At the HSE06+D3(BJ) level, monoclinic WSeS (C2/m, No. 12) shows a computed E$_{gap}$ of 1.51 eV. As measured, WSeS (P3m1) has an optical gap of 1.89 eV (film, 1 layer, 4 K, reflectance contrast and photoluminescence).
According to DFT-r2SCAN, monoclinic VZr$_{2}$N$_{2}$ (C2/m, No. 12) has a computed E$_{gap}$ of 0.00 eV.
According to DFT (LDA), Ta2MoVS8 (Pmm2) has a computed E$_{gap}$ of 0.00 eV.
At the DFT-HSE06 level, monoclinic HgDy$_{2}$O$_{4}$ (C2/m, No. 12) (remark: 4f levels left out) shows a computed E$_{gap}$ of 3.68 eV.
At the DFT-r2SCAN level, stannite-type InZn$_{2}$CuSe$_{4}$ shows a computed E$_{gap}$ of 0.69 eV.
According to DFT-PBEsol, monoclinic VCoO$_{4}$ (P2/c, No. 13) has a computed E$_{gap}$ of 0.00 eV.
At the DFT-HSE06 level, hexagonal TmNa$_{3}$Si$_{2}$O$_{7}$ (P6$_{3}$, No. 173) (remark: 4f levels left out) shows a computed E$_{gap}$ of 5.74 eV.
At the HSE03 level, pyrite-type NiAs2 (Pa-3) shows a computed E$_{gap}$ of 0.00 eV. In experiments on NiAs2 (β, rammelsbergite, marcasite type, Pnnm), the band gap is 0.05 eV (ceramic, thermal gap, approximate, from data at 400-500 K, resistivity vs temperature).
According to PBEsol+SOC, orthorhombic CuIrC$_{4}$ (Cmmm, No. 65) has a computed E$_{gap}$ of 0.00 eV.
According to DFT-HSE06, Tl5SrTiNbSe8 (Pc) has a computed E$_{gap}$ of 2.37 eV.
At the DFT-PBEsol level, PbCdSnSe3 (P3m1) (on the lattice of PbCdSnS3) shows a computed E$_{gap}$ of 0.00 eV.
According to DFT-HSE06, tetragonal Au$_{2}$BaSe$_{2}$ (I4$_{1}$/amd, No. 141) has a computed E$_{gap}$ of 2.23 eV.
At the DFT-r2SCAN level, cubic W$_{4}$HfSc (F$\bar{4}$3m, No. 216) shows a computed E$_{gap}$ of 0.00 eV.
At the r2SCAN-L level, the (0001) surface of RhPd3As8 (R-3) (6.9 Å film) shows a computed E$_{gap}$ of 0.00 eV.
According to HSEsol, Hf2ZrIr6Pt3 (C2/m) has a computed E$_{gap}$ of 0.00 eV.
According to DFT-r2SCAN, tetragonal V$_{4}$TaSb$_{4}$ (I4/m, No. 87) has a computed E$_{gap}$ of 0.00 eV.
At the DFT-HSE06 level, orthorhombic Sn$_{3}$PbTe$_{4}$ (Cmmm, No. 65) shows a computed E$_{gap}$ of 0.30 eV.
According to r2SCANh, monoclinic CuO (C2/c) (remark: it relaxed far from the starting structure) has a computed E$_{gap}$ of 1.80 eV.
According to DFT-HSE06, tetragonal MgCaCs$_{2}$Sb$_{2}$ (P$\bar{4}$m2, No. 115) has a computed E$_{gap}$ of 1.76 eV.
At the r2SCAN+U level, monoclinic Pu$_{2}$BaRb$_{3}$O$_{9}$ (Cm, No. 8) shows a computed E$_{gap}$ of 1.15 eV.
At the DFT-HSE06 level, K2LiBe2F7 (P-421m) shows a computed E$_{gap}$ of 9.51 eV.
At the DFT-HSE06 level, orthorhombic CuPd$_{2}$Ca$_{2}$ (Immm, No. 71) shows a computed E$_{gap}$ of 0.00 eV.
According to DFT-r2SCAN, trigonal ZnBaO$_{2}$ (P3$_{1}$21, No. 152) has a computed E$_{gap}$ of 2.85 eV.
According to CAM-B3LYP, Cu3N (Pm-3m) (+3% uniaxial strain along [111], other dimensions held) has a computed E$_{gap}$ of 3.76 eV. In experiments on unstrained Cu3N (Pm-3m), the band gap is 1.75 eV.
At the DFT-HSE06 level, tetragonal PbSr$_{3}$S$_{4}$ (P4/mmm, No. 123) shows a computed E$_{gap}$ of 1.86 eV.
At the HSE06+D3(BJ) level, monoclinic AsNS$_{2}$F$_{6}$ (C2/m, No. 12) (at 1 gigapascals) shows a computed E$_{gap}$ of 3.35 eV.
At the MGGAC level, hexagonal AgCN (P6mm, No. 183) shows a computed E$_{gap}$ of 2.34 eV.
At the r2SCAN+rVV10 level, orthorhombic CrPSe$_{3}$ (Pnma, No. 62) shows a computed E$_{gap}$ of 0.24 eV.
According to DFT-HSE06, rhombohedral NbSr$_{3}$Ba$_{3}$O$_{8}$ (R$\bar{3}$m, No. 166) has a computed E$_{gap}$ of 0.00 eV.
At the DFT-HSE06 level, rhombohedral SrEu$_{2}$As$_{2}$O$_{8}$ (R$\bar{3}$m, No. 166) shows a computed E$_{gap}$ of 2.43 eV.
According to DFT-HSE06, trigonal In$_{2}$Au$_{2}$Sb (P3m1, No. 156) (at 3 gigapascals) has a computed E$_{gap}$ of 0.00 eV.
According to MS0, trigonal Sn$_{2}$GeSSe$_{5}$ (P3m1, No. 156) has a computed E$_{gap}$ of 0.29 eV.